Task: estimate the r2SCAN meta-GGA result for orthorhombic BaHf5Sn3 in Pbcm.
Answer: volume 27.9 Å³/atom

Q: What does r²SCAN + SOC give for holes in monoclinic RbCO2N5 in Cc (remark: The holes are so heavy that they may hop rather than move in bands, which the calculation assumes)?
A: The highest power factor over relaxation time (300 K) is 3.5 ×10¹⁰ W/(m K² s), the highest power factor over relaxation time (600 K) is 3.3 ×10¹⁰ W/(m K² s) and the highest power factor over relaxation time (900 K) is 3.9 ×10¹⁰ W/(m K² s).

Q: What does r2SCAN meta-GGA give for orthorhombic Sb2O3 (100) in Pccn (terminated by Sb over O)?
A: The surface energy is 0.12 J/m2.

Task: estimate the r2SCAN meta-GGA result for W2CoRh in I4/mmm.
Answer: states at the Fermi level per eV per atom of its element (W 5d) 0.49, states at the Fermi level per eV per atom of its element (Co 3d) 0.55 and states at the Fermi level per eV per atom of its element (Rh 4d) 0.34

Q: What does r²SCAN+U give for Mg2FeO4 in Cmmm (remark: without LO-TO splitting)?
A: The highest zone-center phonon is 628 cm-1.

Q: What does r²SCAN+D3(BJ) give for Zn substituting for In (site 3 of 3) in monoclinic In3GaSe4 in Cm (substitution level 1/12)?
A: The theoretical widest gap near the Fermi level is 0.748 eV and the theoretical gap between filled and empty levels is 0.000 eV.

Q: What does r2SCAN meta-GGA give for monoclinic Sc6Ge2AsS3 in C2/m?
A: The electrons per atom (filled shells, Sc 3d) is 1.8, the band centre from the Fermi level (filled shells, Sc 3d) is -2.92 eV, the electrons per atom (filled shells, Ge 4s) is 1.4, the band centre from the Fermi level (filled shells, Ge 4s) is -8.53 eV, the electrons per atom (filled shells, Ge 4p) is 3.4 and the band centre from the Fermi level (filled shells, Ge 4p) is -2.00 eV.

Task: estimate the r²SCAN+rVV10 result for glassy Al2O3-MgO (34.2 mol% Al2O3, balance MgO) (remark: a learned potential made the glass).
Answer: density 2.99 g/cm³

Task: estimate the HSE06 hybrid DFT result for monoclinic AcSbS3 in P2_1/m.
Answer: theoretical least direct gap 2.74 eV, theoretical band gap with spin-orbit coupling 2.53 eV and theoretical least direct gap with spin-orbit coupling 2.71 eV

Task: estimate the HSE06 hybrid DFT result for the (20-1) surface of Ag2Al2Te3Se in C2 (ending in Te over Al, from the bulk band edges).
Answer: surface ionization energy 5.84 eV

Task: estimate the r²SCAN+U result for tetragonal NaPuWO4(SeO4) in I-4.
Answer: formation energy -2.15 eV/atom

Task: estimate the r²SCAN+rVV10 result for trigonal LiPbNpBr6 in P-31c.
Answer: electron density of states mass 12 m_e, effective density of conduction states at 300 K 1.1e+21 per cm³, distance to the next conduction band of its spin 0.00 eV, distance to the conduction bottom of the other spin 0.61 eV, hole mass 26 m_e and hole density of states mass 9.4 m_e

Q: What does DFT (PBEsol) give for rhombohedral In3AlP4 in R-3m (+1.5% [0001] uniaxial strain) (remark: doubtful)?
A: The density of states within about 0.2 eV of the Fermi level is 0.478 states/eV per atom.

Q: What does r²SCAN+rVV10 with HSE06 band edges give for Ge2Sb2Te5(0001) [P-3m1]/NaAlF4(010) [Cmcm]?
A: The valence offset (film less substrate) is 5.30 eV and the conduction offset (film less substrate) is -3.66 eV.

Experiment gives NbAs2 (C2/m) a band gap of 0 eV (a metal, no gap).
Task: estimate the r2SCAN meta-GGA result for monoclinic NbAs2 in C2/m.
Answer: theoretical band gap 0.00 eV

Task: estimate the r2SCAN meta-GGA result for cubic Sc6Ag2CO in Fm-3m.
Answer: interband ε2 (0.5 eV) 34, interband ε2 (0.75 eV) 19, interband ε2 (1 eV) 15, interband ε2 (1.25 eV) 12, interband ε2 (1.5 eV) 11 and interband ε2 (2 eV) 12

Task: estimate the r²SCAN+U shifted to the HSE06 gap result for monoclinic GaV2O5 in C2/c.
Answer: theoretical onset above band gap 0.10 eV, onset of direct absorption at 10 per μm 2.17 eV, direct absorption at 589 nm 3.6 per μm and efficiency of an ideal solar cell 0.5 μm thick by direct absorption 19.5 %

Task: estimate the r²SCAN+rVV10 result for orthorhombic CaLaAuSe3 in Cmcm.
Answer: band centre from the valence band top (filled shells, Se 4p) -2.45 eV

Task: estimate the r2SCAN meta-GGA result for α-Ga4GeO8 in C2/m.
Answer: vibrational free energy (50 K) 75 meV/atom, vibrational free energy (100 K) 74 meV/atom, vibrational free energy (200 K) 67 meV/atom, vibrational free energy (298 K) 54 meV/atom, vibrational free energy (600 K) -22 meV/atom and vibrational free energy (1000 K) -177 meV/atom

Q: What does MS1 give for VNiGe in P-6m2 (+4.5% shear strain between [0001] and [1-100])?
A: The density of states within about 0.2 eV of the Fermi level is 0.991 states/eV per atom and the mean Fermi velocity is 1.954 10⁵ m/s.

Q: What does HSE06 hybrid DFT give for orthorhombic OsBr4 in Pbca?
A: The theoretical band gap is 0.96 eV.

Q: What does HSE06 hybrid DFT give for Sb substituting for Ge in monoclinic Be2Ge2AsP3 in C2?
A: The transition level above valence band (+1/0) is 1.44 eV and the transition level below conduction band (+1/0) is 0.04 eV.

Task: estimate the HSE06 + SOC result for the interface of Si0.46875Ge0.53125 with Si0.3125Ge0.6875, strained to Ge0.90625Sn0.09375 (001).
Answer: electron barrier from the first layer into the second 0.154 eV, hole barrier from the first layer into the second -0.075 eV, theoretical first layer's gap 0.431 eV and theoretical second layer's gap 0.510 eV

Task: estimate the r2SCAN meta-GGA result for Ca4Ir8As7 in P21/m.
Answer: resistivity times mean free path along worst axis 76.8 ×10⁻¹⁶ Ω m²

Task: estimate the r²SCAN+rVV10 result for HgCdS2 in R-3m.
Answer: volume 25.9 Å³/atom

Task: estimate the PBEsol + SOC result for tetragonal TiPt5Ga in P4/mmm.
Answer: resistivity at 300 K 16.0 μΩ cm

Experimentally, GeS (orthorhombic (GeS-type, Pnma)) has a surface ionisation energy of 5.7 eV (photoemission).
Task: estimate the r²SCAN+D4 result for orthorhombic GeS (100) in Pnma.
Answer: surface ionization energy 5.25 eV

Task: estimate the r²SCAN with hybrid band edges result for Sr0.8Al0.2O1.1 on a 4H-SiC substrate (remark: a learned potential made the glass).
Answer: hole barrier 1.953 eV

Experimentally, OsB2 (Pmmn) has a volume of 9.18 Å³/atom (diffraction).
Task: estimate the SCAN result for orthorhombic OsB2 in Pmmn.
Answer: volume 9.0 Å³/atom

Task: estimate the PET-MAD-S 1.6 (machine-learned potential) result for Ga3Al2As4Sb in Cm.
Answer: elastic Debye temperature 322.2 K

Task: estimate the r²SCAN+rVV10 result for TiO2(100) [P4_2/mnm] grown on CuRhO2(01-12) [R-3m].
Answer: work of separation 1.16 J/m², shortest distance across 1.96 Å and interface dipole 0.962 eV

Task: estimate the r2SCAN meta-GGA result for monoclinic RbScAs2O7 in P2_1/c.
Answer: gap slope with pressure 36.6 meV/GPa, theoretical gap slope with log volume -1.45 eV, theoretical least direct gap slope with log volume -2.13 eV and hydrostatic bulk modulus 39.6 GPa